Simulation summary

| crystal | space group | case | functional | remark | result | experiment |
|---|---|---|---|---|---|---|
| HfZrN$_{2}$ (hafnium zirconium nitride) | P4/mmm | on the lattice of HfZrC2 | DFT (PBEsol) | - | lowest zone-centre optic mode frequency (negative when imaginary) 161.4 cm-1; phonon contribution to the basal-plane electrical resistivity at room temperature 15.99 μΩ cm; ρ$_{ph}$(300 K) along c 15.75 μΩ cm; electron-phonon mass enhancement parameter λ 0.847; mean free path l$_{e}$ of conduction electrons at room temperature 4.473 nm | - |
| LiInS$_{2}$ (lithium indium sulfide) | Pna2$_{1}$ | +1.5% shear strain between [100] and [010] | DFT (PBE) | - | lowest zone-centre optic mode frequency (negative when imaginary) 55.54 cm-1 | - |
| intermetallic MoAu | Pm$\bar{3}$m | - | MACE-MPA-0 (machine-learned potential) | - | atomic volume 17.1 Å³ per atom | - |
| layered lithium cobaltate | - | at 10 GPa | DFT (PBEsol) | - | bulk modulus B$_{0}$ 204 GPa | LiCoO2 (R-3m) at ambient pressure: bulk modulus = 149 GPa |
| Hg$_{2}$HfCl$_{6}$ (mercury hafnium chloride) | P$\bar{1}$ | - | rev-vdW-DF2 | - | atomic volume 26.1 Å³ per atom | - |
| GaN: GaN with 3 Be and 2 H added, and 3 Ga removed, in charge state −1, structure e0e21e | - | - | PBEsol | - | energy referenced to the starting point -0.39 eV | - |
| LiScS$_{2}$ (lithium scandium sulfide) | R$\bar{3}$m | +1.5% uniaxial strain along [1-100] | DFT (PBEsol) | - | polycrystalline shear modulus in the Voigt-Reuss-Hill approximation 39.12 GPa; aggregate Young's modulus Y (VRH) 95.67 GPa; strain energy 1.448 meV per atom; uniaxial stress (+ tensile, − compressive) 1.847 GPa; ν (Hill average) 0.223 | - |
| Ac2BeO4 | Pnma | - | r2SCAN meta-GGA | - | heat of formation -3.42 eV/atom | - |
| CuAl | R-3m | - | DFT-LDA | - | atomic volume 13.0 Å³ per atom | CuAl (C2/m): volume = 14.03 Å³/atom (diffraction) |
| ScInN$_{2}$ (scandium indium nitride) | P$\bar{4}$m2 | - | MACE-MPA-0 (machine-learned potential) | - | atomic volume 15.4 Å³ per atom | - |
| Zr$_{4}$SSe$_{5}$Te$_{2}$ | Pm | - | PBE+D3(BJ) | - | heat of formation -1.13 eV/atom | - |
| intermetallic AgCuIn$_{2}$ | P$\bar{3}$m1 | - | PET-OMat-S (machine-learned potential) | - | second-order elastic constant C$_{11}$ 58.18 GPa; second-order elastic constant C$_{12}$ 55.49 GPa; second-order elastic constant C$_{13}$ 46.26 GPa; second-order elastic constant C$_{33}$ 89.47 GPa; second-order elastic constant C$_{44}$ 22.70 GPa | - |
| CdNiO$_{2}$ (cadmium nickel oxide) | R$\bar{3}$m | start: HSE06 | spin-polarised G0W0@HSE06 | - | energy of the lowest unoccupied d state relative to the CBM (G0W0 on HSE06) 1.87 eV | - |
| KCuZrSe3 | Cmcm | - | r2SCAN meta-GGA | - | heat of formation -1.33 eV/atom | - |
| Ba$_{2}$Cd(CN)$_{6}$ | C2 | - | r2SCAN meta-GGA | - | heat of formation -0.18 eV/atom | - |
| Be$_{2}$C$_{3}$N$_{6}$H$_{3}$(NH$_{2}$) | P1 | - | DFT (PBE) | - | calculated density 0.90 g/cc; atomisation energy per atom 4.97 eV/atom | - |
| L12 PtCu$_{3}$ | - | - | r2SCAN meta-GGA | without LO-TO splitting | highest-frequency Γ mode without LO–TO splitting 233 cm-1 | - |
| P4O10 | R3c | - | r2SCAN meta-GGA | - | computed smallest direct gap 6.63 eV | - |
| Mn$_{3}$GaC (manganese gallium carbide) | Pm$\bar{3}$m | - | r2SCAN meta-GGA | - | calculated density 6.50 g/cc; decomposition energy ΔE$_{d}$ (compound minus competing phases) -8 meV per atom; atomisation energy per atom 4.19 eV/atom; DOS at E$_{F}$ 0.46 per eV per atom | - |
| YNi2P2 | I4/mmm | - | DFT (PBEsol) | - | calculated density 6.530 g/cc; mean distance to the closest neighbouring atom 2.386 Å; cell parameter a 3.829 Å; cell parameter along the c axis 9.305 Å; mean distance between the yttrium site and the 16 closest atoms 2.977 Å | a = 3.859, c = 9.332 Å (powder) |
| AcGaSi | P213 | (110) surface | r2SCAN meta-GGA | - | surface energy γ 0.91 J m-2 | - |
| intermetallic GdThTl | P6$_{3}$/mmc | - | DFT (PBE) | - | magnetic moment per atom 0.00 Bohr magnetons per atom | - |
| L21 Co$_{2}$MnAl | - | - | DFT (PBE) | - | atomic volume 11.6 Å³ per atom | - |
| CsAuCl$_{3}$ (cesium gold chloride) | I4/mcm | - | rev-vdW-DF2 | - | magnetic moment per atom 0.00 Bohr magnetons per atom | - |